At the r²SCAN level, Ba2Pd3In6 (P-62m, No. 189) shows a volume of 26.2 Å³/atom.

At the PBEsol level, ZrRuFeSn (P4/nmm) shows a volume of 15.5 Å³/atom.

At the MACE-MPA-0 (machine-learned potential) level, layered LiCrO2 (R-3m) (-0.8% uniaxial strain along [0001]) (remark: not the ground state) shows a volume of 9.2 Å³/atom. Measurements on unstrained LiCrO2 (R-3m) find a volume of 8.76 Å³/atom (diffraction).

According to r2SCAN+rVV10, InSe (Pmmn) has a volume of 27.4 Å³/atom.

At the vdW-DF-cx level, SnSb2Te3 (P-3m1, No. 164) shows a volume of 31.1 Å³/atom.

At the r²SCAN level, Sr2AuAl7 (P-4m2, No. 115) shows a volume of 21.7 Å³/atom.

According to PBEsol, YRuIr (Imma, No. 74) ((001) plane strained biaxially by -2.4%) has a volume of 17.1 Å³/atom.

At the r2SCAN+rVV10 level, Sr2Zn4Mn2As2Te5 (I-4m2, No. 119) shows a volume of 26.6 Å³/atom.

According to HSE06, Rb2As3 (Fmmm, No. 69) has a volume of 36.5 Å³/atom.

According to r²SCAN, YNbCo (P4/mmm) has a volume of 19.2 Å³/atom.

According to r²SCAN, NbVCu2Ge4 (P4mm, No. 99) has a volume of 14.5 Å³/atom.

At the r²SCAN level, ordered Mg0.2Cd0.6Zn0.2S0.6Se0.4 (P1, No. 1) (P1 ordered phase, 47% dissimilar pairs) shows a volume of 24.8 Å³/atom.

At the r²SCAN level, LaPtGe3 (I4mm, No. 107) (under uniaxial strain of +3% in the [001] direction) shows a volume of 20.5 Å³/atom.

According to r2SCAN+D3(BJ), CN2OSe2 (P212121) has a volume of 18.2 Å³/atom.

According to PET-OMat-S (machine-learned potential), V2Co3Ni3 (Pmmm) has a volume of 11.0 Å³/atom.

At the r²SCAN level, Ca2PaP3 (C2/m) shows a volume of 24.2 Å³/atom.

According to LDA, Cd2La2Sb2N (I4/mmm, No. 139) has a volume of 24.4 Å³/atom.

At the MACE-MPA-0 (machine-learned potential) level, SrTe2 (C2/c, No. 15) (remark: doubtful) shows a volume of 36.8 Å³/atom.

According to r2SCAN+U, FrUF6 (R-3, No. 148) has a volume of 20.2 Å³/atom.

At the PET-OMat-S (machine-learned potential) level, Mg2OS (Pmmn, No. 59) ((001) plane strained biaxially by +0.8%) shows a volume of 14.3 Å³/atom.

According to r²SCAN, Fe4CoB3 (I4/mcm) has a volume of 8.9 Å³/atom.

According to r²SCAN, YAgPd6O8 (Pm-3) has a volume of 12.0 Å³/atom.

At the r²SCAN level, Mg2PbZnSe4 (Pm, No. 6) shows a volume of 27.2 Å³/atom.

At the LDA level, AlB5N6 (R3) shows a volume of 6.5 Å³/atom.